Calculated properties

* CoYF₆ in #5: r²SCAN+U stiffness coefficient c46 -17.0 GPa
* FeAcPb₂O₆ in #146: r²SCAN+U Fe spin moment magnitude (with SOC) 4.01 μ_B
* bismuth ferrite (BiFeO₃) in #160: PBEsol+U maximum e_33 over all directions 4.34 C/m2, magnitude of the hydrostatic piezoelectric strain constant 18.3 pC/N, largest longitudinal piezoelectric voltage constant 210 mV m/N, maximum thickness-mode electromechanical coupling coefficient k_t² 39.7 %, largest squared electromechanical coupling factor for thickness-shear vibration 88.9 %, largest effective e_31 of a substrate-clamped film 14 C/m2
* 49.6TiO₂-23.3Bi₂O₃-18Ta₂O₅-9La₂O₃ glass (mol%): r²SCAN+rVV10 (remark: a learned potential made the glass) average Born effective charge of Bi 4.41 e, average Born effective charge of La 4.49 e, average Born effective charge of O -2.62 e, average Born effective charge of Ta 6.16 e, average Born effective charge of Ti 4.96 e
* Sr₂GeI₂ in #12: DFT (r2SCAN) heat of formation -1.42 eV/atom
* Mn₃O₁₃P₃ in #11: DFT (r2SCAN) magnetic moment 0.00 μB per atom
* Ga₃Au₅Sr₂ in #115: DFT (r2SCAN) L* value 84, color coordinate a* -3, b* value 9, C* 9
* Al₂Zn₂Au₄Sr₃ in #164: DFT (r2SCAN) absorptive part of the interband relative permittivity at 0.5 eV 86, absorptive part of the interband relative permittivity at 0.75 eV 32, absorptive part of the interband relative permittivity at 1 eV 19, absorptive part of the interband relative permittivity at 1.25 eV 13, absorptive part of the interband relative permittivity at 1.5 eV 14, absorptive part of the interband relative permittivity at 2 eV 14
* Ca2Pt2GaGe3 in Cm: DFT (r2SCAN) stiffness coefficient c46 -0.3 GPa
* In₅CuPtBa in #44: DFT (r2SCAN) ω_p 4.31 eV, root mean square (RMS) electron velocity on the Fermi surface 7.21 ×10⁵ m/s, ρλ 20.5 ×10⁻¹⁶ Ω m², min. plasma freq. 3.70 eV, ω_p,max 4.89 eV, ρλ along the most favorable axis 16.0 ×10⁻¹⁶ Ω m²
* HgYbK₂F₆ in #5: DFT (r2SCAN) average volume per atom 18.2 Å^3/atom
* Zr₅Ge₂As in #140: DFT (r2SCAN) nearest-neighbour Ge–Ge distance 2.70 Å, d_NN(Zr–Ge) 2.74 Å, d_NN(Zr–As) 2.92 Å
* Rh₃ScGe₂ in #194: DFT (r2SCAN) worst-axis resistivity scaling figure of merit ρ_0 × λ 32.9 ×10⁻¹⁶ Ω m²
* Sn₃Ru₄Sc in #139: DFT (r2SCAN) Sc 3d electron count per atom (filled states) 1.8, Sc 3d-band center vs. E_F (occupied states) -2.40 eV, Ru 4d electron count per atom (filled states) 7.6, Ru 4d-band center vs. E_F (occupied states) -2.22 eV, Sn 5s electron count per atom (filled states) 1.2, Sn 5s-band center vs. E_F (occupied states) -8.67 eV
* Cr₀.₅Nb₀.₅Si₂ in #180, substitutionally disordered alloy: DFT (r2SCAN) ΔE_mix 72.6 meV/atom, regular solution parameter Ω 0.871 eV per shared site, net spin magnetization 0.04 μB per atom, D_calc 5.40 g/cm^3, excess volume relative to Vegard's law 1.3 %
* Nb2FePt in P4/mmm: DFT (r2SCAN) μ_0M 0.27 T, spin polarization ratio at the Fermi level 28 %
* Pd₂Hf₂Ge in #127: DFT (r2SCAN) DOS at the Fermi level (SOC included) 0.34 per eV per atom
* CaAg2GeS4 in I222: DFT (r2SCAN) average volume per atom 21.9 Å^3/atom
* AmCrO₆ in #5: r²SCAN+rVV10 Cr 3d electron count per atom (filled states) 3.9, Cr 3d-band center vs. VBM (occupied states) -3.71 eV, Am 6d electron count per atom (filled states) 1.4, Am 6d-band center vs. VBM (occupied states) -3.87 eV, Am 5f electron count per atom (filled states) 5.9, Am 5f-band center vs. VBM (occupied states) -1.70 eV
* Sc₂SrO₂ in #139: DFT (r2SCAN) (remark: the magnetic order is undecided) magnetic moment 0.08 μB per atom
* InPtAg₂ in #123: DFT (r2SCAN) absorptive part of the interband relative permittivity at 3 eV 9.4, absorptive part of the interband relative permittivity at 5 eV 5.0
* LaTaO4 in P2/c, at 600 K: DFT (r2SCAN) a-axis lattice thermal conductivity 3.5 W m⁻¹ K⁻¹, lattice thermal conductivity along the b axis 2.6 W m⁻¹ K⁻¹, κ_ph ∥ c 3.5 W m⁻¹ K⁻¹
* AuLaSb in #186: MACE-MPA-0 (machine-learned potential) lowest optical phonon frequency at Γ (imaginary shown as negative) 41.08 cm-1
* 83SiO₂-17CaO glass (mol%): r²SCAN+rVV10 (remark: a learned potential made the glass; this method failed its lab check; its conductivities tend to be low) k_AF (T = 600 K) 1.04 W m⁻¹ K⁻¹
* La2BiSb in R-3m: r²SCAN+rVV10 heat of formation -1.41 eV/atom
* Au2Se in Pn-3m: r²SCAN+rVV10 magnetic moment 0.00 μB per atom
* Ni₉CrGe₂ in #123: DFT (r2SCAN) mean Bader basin volume V_Bader of Cr 9.6 Å^3, mean Bader basin volume V_Bader of Ni 10.8 Å^3, mean Bader basin volume V_Bader of Ge 12.4 Å^3
* ceria (CeO2) in Fm-3m, +0.5% biaxial strain in the (111) plane: hybrid DFT (HSE06) computed minimum vertical band gap 3.741 eV, elastic strain energy 0.444 meV/atom, mean biaxial stress (tension positive) 1.229 GPa; vs measured: unstrained CeO2 (fluorite, Fm-3m): smallest direct gap = 3.37 eV (powder, diffuse reflectance)
* SrMgS₂O₈ in #148, electrons as charge carriers: r²SCAN+SOC maximum PF/τ at 600 K with a Seebeck coefficient of at least 100 μV/K in magnitude 8.0 ×10¹⁰ W/(m K² s), maximum PF/τ at 900 K with a Seebeck coefficient of at least 100 μV/K in magnitude 17 ×10¹⁰ W/(m K² s)
* SbTe₅ in #10: r²SCAN+rVV10 absorptive part of the interband relative permittivity at 0.5 eV 62, absorptive part of the interband relative permittivity at 0.75 eV 71, absorptive part of the interband relative permittivity at 1 eV 83, absorptive part of the interband relative permittivity at 1.25 eV 57, absorptive part of the interband relative permittivity at 1.5 eV 50, absorptive part of the interband relative permittivity at 2 eV 22
* Ba3(VO)2(PO4)4 in P-1, at 300 K: DFT (r2SCAN) 3rd-order/2nd-order force ratio in percent for thermal displacements with classical statistics 14, % of heat-carrying phonon scattering from 4ph processes 17, coherence contribution to lattice thermal conductivity in percent 33
* Ca₄SrO₅ in #12, N replacing O, 2c site (0, 0, 0.5): r²SCAN with HSE06 band edges ε(+1/0) − E_v 1.12 eV, E_c − ε(+1/0) 4.04 eV